DFT results

Within PBEsol, Nb4S4Ta(130) in I4/m is found to have a γ_surf of 1.3 J m⁻².
Within HSE06, Ag15P4S16Cl3 in I-43d is found to have an atomic volume of 22 Å³/atom. In the lab, Ag15P4S16Cl3 (I-43d) shows a volume of 21.49 Å³/atom (diffraction).
The (010) surface of Mg2PdGa2 in C2/m (ending in Mg2PdGa2 over Mg2PdGa2) was studied in r2SCAN, where its γ_surf equals 1.0 J m⁻².
Mg2STe in Pmc21 was studied in PBEsol, where its computed bandgap energy equals 2.1 eV.
AsBiO5Pb in C2/m was studied in r2SCAN, where its energy separation between the two highest valence bands equals 0.09 eV.
Within r2SCAN+rVV10, Pm-3m YMg(100) on Cmc21 Y3GaO6(110) is found to have a shortest distance across the interface of 2.03 angstrom and an interface dipole potential step ΔV of 0.899 eV.
Fe5Hf4V in P4/mmm was studied in r2SCAN, where its bulk resistivity times mean free path along the axis where the product is largest equals 39.7 ×10⁻¹⁶ Ω m² and its spin polarisation of the current equals 28 %.
AsTeY in Pnma (sheared by +1.5% between the [001] and [100] axes) was studied in TASK (remark: doubtful: the cells may differ in a second way, such as a distortion that only some of them made, so their differences needn't come from the stated change), where its optical reflectivity at a wavelength of 589 nm equals 40.23 %, its refractive index at 589 nm equals 3.986, its optical constant k at λ = 589 nm equals 1.348, its refractive index at 193 nm equals 1.637 and its optical constant k at λ = 193 nm equals 2.287.
Within r2SCAN, BNTi3(21-1) in P21/m is found to have a γ_surf of 2.2 J m⁻².
A Cu_Ge center in Cl2Ge2I2PtTe2 in P-3m1 was studied in derived from HSE06, and from a hydrogen-like model (on r2SCAN+rVV10's band mass), and from the study of a defect (r2SCAN+rVV10, against HSE06's band edges), where its defect formation energy of ionised copper at the valence band edge equals -0.01 eV.
Within r2SCAN, Co2La2SiSn in P4mm is found to have a lowest optical-branch frequency at the BZ center (negative for an imaginary mode) of 91.37 cm^-1.
Within r2SCAN+U, F7Mn2Rb3 in I4/mmm is found to have an E_f of -3.0 eV atom⁻¹.